MnRh2Se4 (C2/m, monoclinic) by r2SCAN+rVV10 => computed energy gap 0.1 eV
SrAl12O19 (strontium dodecaaluminate) (P6_3mc, hexagonal) by hybrid DFT (HSE06) => computed energy gap 6.5 eV [measured: SrAl12O19 (magnetoplumbite, P63/mmc): band gap = 7.6 eV (approximate)]
Y2RhAuC (P4/mmm, tetragonal) by hybrid DFT (HSE06) => computed energy gap 0.0 eV
C16H15NO8 (P-1, triclinic) by hybrid DFT (HSE06) => computed energy gap 3.1 eV
Bi2S3 (bismuth sulphide) (R-3m, rhombohedral) by hybrid DFT (HSE06) => computed energy gap 1.3 eV [measured: Bi2S3 (Pnma): band gap = 1.3 eV (direct)]
In4BAs2PSb2 (Cm, monoclinic), -0.8% isotropic strain within the (001) plane by hybrid DFT (HSE06) => computed energy gap 0.4 eV
Cs2Na2ZrS3Se (P1) by AM05 => computed energy gap 3.1 eV
Rb2CrCl4 (dirubidium chromium tetrachloride) (I4/mmm, tetragonal), (100) slab, thickness t = 12.4 Å by HSE12s (remark: doubtful) => computed energy gap 1.3 eV
Ce3InC (Pm-3m, cubic) by DFT (r2SCAN) => computed energy gap 0.0 eV
Cs3LiIrO4 (C2/c, monoclinic) by DFT (r2SCAN) => computed energy gap 1.2 eV
Sc2Ti2O7 (Fd-3m, cubic) by DD-r2SCANH => computed energy gap 4.2 eV
SrMgPt2Ge2 (P-3m1, trigonal) by hybrid DFT (HSE06) => computed energy gap 0.0 eV
BaCrO4 (barium chromate(VI)) (Pnma, orthorhombic) by hybrid DFT (HSE06) => computed energy gap 4.4 eV [measured: optical gap = 2.63 eV (at an unstated temperature)]
ZrS2 (P63/mmc) by r2SCAN+rVV10 => computed energy gap 1.1 eV [measured: ZrS2 (P-3m1): band gap = 1.78 eV (single crystal, optical absorption)]
Sn3Ge3Cl16 (P1) by rev-vdW-DF2 => computed energy gap 1.6 eV
Y2Te3 (diyttrium tritelluride) (Immm, orthorhombic), start: r²SCAN by GW (G0W0@r2SCAN) => computed energy gap 1.3 eV
AuCu3-type YTl3 (Pm-3m), on the lattice of UTl3 by hybrid DFT (HSE06) => computed energy gap 0.0 eV [measured: unstrained YTl3 (L1_2, Pm-3m): band gap = 0 eV (a metal, no gap)]
2H-zinc monoselenide, -2.25% uniaxial deformation along [1-100] by GW (G0W0@HSE06) => computed energy gap 2.8 eV [measured: unstrained ZnSe (wurtzite, P63mc): band gap = 2.8 eV]
CaPtTeO6 (P-31c) by hybrid DFT (HSE06) => computed energy gap 4.2 eV
LiNbO3-type lithium metatantalate by mBJ => computed energy gap 5.1 eV [measured: band gap = 4.7 eV]
MgAg2SnS4 (I222) by PBEsol0 => computed energy gap 2.7 eV
Ni6SiAs (P4/mmm, tetragonal) by DFT (r2SCAN) => computed energy gap 0.0 eV
ZrSnS2Se2 (Imm2, orthorhombic) by MS0 => computed energy gap 0.4 eV
Rb2TiSe2S (P-1, triclinic) by hybrid DFT (HSE06) => computed energy gap 2.2 eV